Computed values

- Mg2IrP (Amm2): HSE06 hybrid DFT calculated energy gap 0.00 eV
- K3NaFe2O8 (P-3m1): HSE06 hybrid DFT calculated energy gap 3.43 eV
- BaY2F8 (I-42m): r2SCAN meta-GGA calculated energy gap 7.83 eV
- ordered Hf0.5Zr0.5NiSn (Pm): r2SCAN meta-GGA calculated energy gap 0.56 eV
- Mg4HfPt15 (P4/mmm): r2SCAN meta-GGA calculated energy gap 0.00 eV
- tetragonal KNbO3, under uniaxial strain of -4.5% in the [001] direction, other dimensions fixed: DD-RSH-CAM calculated energy gap 3.71 eV
- Ag3CuSe2 (R32), -0.5% (11-20) biaxial strain: HSE06 hybrid DFT calculated energy gap 0.47 eV
- Sc5Rh4Sn (P4/mmm): r2SCAN meta-GGA calculated energy gap 0.00 eV
- AcP3N6 (Ibam): HSE06 hybrid DFT calculated energy gap 2.79 eV
- olivine Fe2SiS4: HSE06 hybrid DFT calculated energy gap 2.26 eV; vs experimental value: band gap 1.54 eV (direct)
- AgPt2Se3 (P-3m1): HSE06 hybrid DFT calculated energy gap 0.61 eV
- InCrBr6 (C2): HSE06 hybrid DFT calculated energy gap 3.18 eV
- Y3NbO7 (Pnma): HSE06 hybrid DFT calculated energy gap 4.63 eV
- Zr2Ir (I4/mcm), applied [100]–[001] shear of +3%: r2SCAN meta-GGA calculated energy gap 0.00 eV; vs experimental value: unstrained Zr2Ir (I4/mcm): band gap 0 eV (a metal, no gap)
- Ca2MgAl6C6 (P-31m): HSE06 hybrid DFT calculated energy gap 2.03 eV
- SrCu2Sb2O4Se2 (I4/mmm): HSE06 hybrid DFT calculated energy gap 0.00 eV
- TiNbCo6 (Fm-3m): DFT-LDA calculated energy gap 0.00 eV
- Li2BeGeSe4 (I-4): HSE06 hybrid DFT calculated energy gap 2.86 eV
- BiAuS2 (R-3m): HSE06 hybrid DFT calculated energy gap 1.44 eV
- ZnSbAs2 (Cm), same cell size and shape as SnSbAs2: HSE06 hybrid DFT calculated energy gap 0.00 eV
- LuMoO4 (P-1): HSE06 hybrid DFT calculated energy gap 2.17 eV
- Bi3GaTe6 (Cmc2_1): HSE06 hybrid DFT calculated energy gap 0.67 eV
- rhombohedral Sb2Te3 (R-3m), +0.8% strain applied along the [1-100] axis: r2SCAN0+SOC calculated energy gap 0.51 eV; vs experimental value: unstrained Sb2Te3 (tetradymite, R-3m): band gap 0.3 eV (298 K)
- BaSr8 (C2/m): r2SCAN meta-GGA calculated energy gap 0.00 eV
- PrLuSe3 (Cmcm): r2SCAN0 (remark: 4f levels left out) calculated energy gap 2.02 eV; vs experimental value: band gap 1.56 eV (powder, diffuse reflectance)
- K2SmTmTe4 (P2/m): HSE06 hybrid DFT (remark: 4f levels left out) calculated energy gap 1.87 eV
- Ba2Sc2O5 (Ima2): DD-r2SCANH with spin-orbit coupling calculated energy gap 5.11 eV
- RbBeCl3 (Cmc2_1): r2SCAN+rVV10 calculated energy gap 6.16 eV
- ScInWO6 (P-31c): HSE06 hybrid DFT calculated energy gap 4.04 eV
- Ga2AlTe3 (C2/m): HSE06 hybrid DFT calculated energy gap 2.11 eV
- Cs2RbNpCl6 (P2_1/c): HSE06 hybrid DFT calculated energy gap 3.82 eV
- Sc4GeTe2Se (P2/m): HSE06 hybrid DFT calculated energy gap 0.00 eV